Calculated properties

formula & symmetry & case & method & result & measured \\
\hline
1T-NbS2 & P-3m1 & - & PBEsol+DMFT & electronic specific heat coefficient 5.409 mJ/(mol K²) & NbS2 (phase not stated): Sommerfeld coefficient = 10.71 mJ/(mol K²) \\
CuIr₈ & I4/mmm & - & r2SCAN & ΔE_hull 78 meV/atom; cohesive energy E_c 6.69 eV per atom; density of states at the Fermi level 0.98 per eV per atom; unenhanced Sommerfeld coefficient γ 20.79 mJ/(mol K²); density 21.07 g/cm³; E_form (SOC) 0.067 eV per atom & - \\
GaAg₃ & P6̄m2 & - & PBEsol & lowest zone-centre optic mode frequency (negative when imaginary) 56.79 cm-1; orientation-averaged linear thermal expansion coefficient α_L(300 K) 18.97 ppm/K; basal-plane linear expansion coefficient α_⊥ at 300 K 18.89 ppm/K; linear thermal expansion coefficient parallel to the c axis at 300 K 19.14 ppm/K; thermodynamic Grüneisen parameter γ_th at 300 K 2.520; heat capacity C_p at 300 K 102.08 J/(mol K) & - \\
beta-chromium heminitride (Cr2N) & - & under uniaxial strain of +3% in the [11̄00] direction & PBEsol+DMFT & electronic specific heat coefficient 12.072 mJ/(mol K²) & - \\
BaAu4Ga2Al & R-3m & - & r2SCAN & ΔE_hull 106 meV/atom; cohesive energy E_c 3.57 eV per atom; density of states at the Fermi level 0.28 per eV per atom; unenhanced Sommerfeld coefficient γ 5.36 mJ/(mol K²); density 10.69 g/cm³; E_form (SOC) -0.459 eV per atom & - \\
Sn₂Ba₆NS & Fm3̄m & - & r2SCAN+rVV10 & ΔE_hull 84 meV/atom; cohesive energy E_c 3.87 eV per atom; density of states at the Fermi level 0.79 per eV per atom; unenhanced Sommerfeld coefficient γ 18.5 mJ/(mol K²); density 4.88 g/cm³; E_form (SOC) -1.052 eV per atom & - \\
VInSe₂ & P6̄m2 & - & PBEsol+DMFT & electronic specific heat coefficient 5.884 mJ/(mol K²) & - \\
Ba₃Nb₂O₁₈P₄ & P1̄ & - & r2SCAN & Cv (T = 50 K) 108 J/(mol K); Cv (T = 100 K) 227 J/(mol K); Cv (T = 200 K) 373 J/(mol K); Cv (T = 298 K) 462 J/(mol K); Cv (T = 600 K) 591 J/(mol K); Cv (T = 1000 K) 640 J/(mol K) & - \\
VYbO₃ & P1̄ & - & r2SCAN+U & ΔE_hull 0.0 meV/atom; density of states at the Fermi level 0.62 per eV per atom; unenhanced Sommerfeld coefficient γ 7.35 mJ/(mol K²); density 8.25 g/cm³; E_form (SOC) -3.119 eV per atom & - \\
Ni₅CaAs₂ & Immm & - & r2SCAN & ΔE_hull 69 meV/atom; cohesive energy E_c 4.30 eV per atom; density of states at the Fermi level 0.65 per eV per atom; unenhanced Sommerfeld coefficient γ 12.24 mJ/(mol K²); density 7.21 g/cm³ & - \\
W₃Mo₃Ge₂ & R32 & superlattice, 1/1 stacking & PBEsol+DMFT & electronic specific heat coefficient 9.664 mJ/(mol K²) & - \\
RuZr₃B₇ & Cmcm & - & r2SCAN & ΔE_hull 72 meV/atom; cohesive energy E_c 6.93 eV per atom; density of states at the Fermi level 0.31 per eV per atom; unenhanced Sommerfeld coefficient γ 8.0 mJ/(mol K²); density 6.57 g/cm³ & - \\
Ga₃Rh₂La₃ & C2/m & - & r2SCAN & ΔE_hull 48 meV/atom; cohesive energy E_c 4.70 eV per atom; density of states at the Fermi level 0.47 per eV per atom; unenhanced Sommerfeld coefficient γ 8.88 mJ/(mol K²); density 7.31 g/cm³ & - \\
Rh₂Se & Cmcm & - & r2SCAN+rVV10 & ΔE_hull 73 meV/atom; cohesive energy E_c 5.00 eV per atom; density of states at the Fermi level 0.47 per eV per atom; unenhanced Sommerfeld coefficient γ 3.36 mJ/(mol K²); density 8.74 g/cm³ & - \\
Zr₂NiLaN₄ & Cmcm & - & r2SCAN & ΔE_hull 0.0 meV/atom; cohesive energy E_c 6.39 eV per atom; density of states at the Fermi level 0.25 per eV per atom; unenhanced Sommerfeld coefficient γ 4.64 mJ/(mol K²); density 7.10 g/cm³ & - \\
SnPb₂GeS₅ & Cmc2₁ & - & r2SCAN+rVV10 & ΔE_hull 49 meV/atom; cohesive energy E_c 3.76 eV per atom; density of states at the Fermi level 0.04 per eV per atom; unenhanced Sommerfeld coefficient γ 0.81 mJ/(mol K²); density 5.80 g/cm³; E_form (SOC) -0.466 eV per atom & - \\
chalcopyrite ZnGeP2 & I-42d & - & r2SCAN & V(300 K) 20.06 Å³/atom; theoretical density at a temperature of 300 K 4.14 g/cm³; static bulk modulus B_0 84 GPa; 0 K bulk modulus 83 GPa; 300 K bulk modulus 82 GPa; C_p(300 K) 88.0 J/(mol K) & volume = 20.05 Å³/atom (diffraction), density = 4.17 g/cm³ (chalcopyrite), bulk modulus = 79 GPa (energy-dispersive x-ray diffraction in a diamond anvil cell), heat capacity = 92.8 J/(mol K) (single crystal) \\
Ni₃Pd & C2/m & (010) facet, 3.9-Å-thick slab & PBEsol+DMFT & electronic specific heat coefficient 166.92 mJ/(mol K²) & - \\
Ga₂Cu₂TeSe₃ & C2 & - & PBEsol & orientation-averaged linear thermal expansion coefficient α_L(300 K) 7.927 ppm/K; thermodynamic Grüneisen parameter γ_th at 300 K 0.910; heat capacity C_p at 300 K 190.96 J/(mol K); entropy at 298.15 K 298.88 J/(mol K) & - \\
Y₆PTe₃Se₂ & C2/m & - & r2SCAN+rVV10 & ΔE_hull 9 meV/atom; cohesive energy E_c 5.38 eV per atom; density of states at the Fermi level 0.38 per eV per atom; unenhanced Sommerfeld coefficient γ 10.8 mJ/(mol K²); density 5.85 g/cm³; E_form (SOC) -1.832 eV per atom & - \\
zircon-type lutetium vanadate (LuVO4) & I4₁/amd & - & PBEsol & orientation-averaged linear thermal expansion coefficient α_L(300 K) 3.872 ppm/K; thermodynamic Grüneisen parameter γ_th at 300 K 0.697; heat capacity C_p at 300 K 112.20 J/(mol K); entropy at 298.15 K 122.34 J/(mol K) & linear thermal expansion coefficient = 6.34 10⁻⁶/K (zircon, 298 to 1273 K, average over axes, high-temperature XRD) \\
Ni₂SrGe₂ & I4/mmm & - & PBEsol+DMFT & electronic specific heat coefficient 8.520 mJ/(mol K²) & - \\
Rh₂La₃Ca & C2/m & - & r2SCAN & ΔE_hull 37 meV/atom; cohesive energy E_c 4.67 eV per atom; density of states at the Fermi level 0.78 per eV per atom; unenhanced Sommerfeld coefficient γ 10.98 mJ/(mol K²); density 5.75 g/cm³ & - \\
InNi₄Ca₂Ge₃ & P4̄m2 & - & r2SCAN & ΔE_hull 50 meV/atom; cohesive energy E_c 4.15 eV per atom; density of states at the Fermi level 0.57 per eV per atom; unenhanced Sommerfeld coefficient γ 13.4 mJ/(mol K²); density 6.35 g/cm³ & - \\
U₃CeK₃Se₈ & R3̄m & - & r2SCAN+rVV10 & ΔE_hull 17 meV/atom; cohesive energy E_c 4.83 eV per atom; density of states at the Fermi level 0.32 per eV per atom; unenhanced Sommerfeld coefficient γ 11.2 mJ/(mol K²); density 5.57 g/cm³ & - \\
TiSc₂CaO₆ & R3 & - & r2SCAN & vibrational contribution to the entropy at 50 K 6 J/(mol K); vibrational contribution to the entropy at 100 K 31 J/(mol K); vibrational contribution to the entropy at 200 K 104 J/(mol K); vibrational contribution to the entropy at 298 K 172 J/(mol K); vibrational contribution to the entropy at 600 K 322 J/(mol K); vibrational contribution to the entropy at 1000 K 444 J/(mol K) & - \\
RuTa₄C₂ & Cmcm & - & r2SCAN & ΔE_hull 70 meV/atom; cohesive energy E_c 8.19 eV per atom; density of states at the Fermi level 0.44 per eV per atom; unenhanced Sommerfeld coefficient γ 7.21 mJ/(mol K²); density 14.61 g/cm³; E_form (SOC) -0.570 eV per atom & - \\
PtCo₂Se₆ & C2/m & - & r2SCAN+rVV10 & ΔE_hull 78 meV/atom; cohesive energy E_c 3.90 eV per atom; density of states at the Fermi level 0.50 per eV per atom; unenhanced Sommerfeld coefficient γ 10.53 mJ/(mol K²); density 7.35 g/cm³; E_form (SOC) -0.313 eV per atom & - \\
Ga₂LiKCs₄F₁₂ & R3̄m & - & r2SCAN & Cv (T = 50 K) 150 J/(mol K); Cv (T = 100 K) 266 J/(mol K); Cv (T = 200 K) 390 J/(mol K); Cv (T = 298 K) 440 J/(mol K); Cv (T = 600 K) 482 J/(mol K); Cv (T = 1000 K) 492 J/(mol K) & - \\
RuYGeSi₂ & Fmm2 & - & PBEsol+DMFT & electronic specific heat coefficient 4.755 mJ/(mol K²) & - \\
Ga₈RhSc₂ & P4/mmm & - & r2SCAN & ΔE_hull 0.0 meV/atom; cohesive energy E_c 3.85 eV per atom; density of states at the Fermi level 0.32 per eV per atom; unenhanced Sommerfeld coefficient γ 8.1 mJ/(mol K²); density 6.74 g/cm³ & - \\
γ-zirconium monohydride (ZrH) & - & - & r2SCAN & ΔE_hull 0.0 meV/atom; cohesive energy E_c 4.50 eV per atom; density of states at the Fermi level 0.43 per eV per atom; unenhanced Sommerfeld coefficient γ 2.04 mJ/(mol K²); density 5.84 g/cm³ & - \\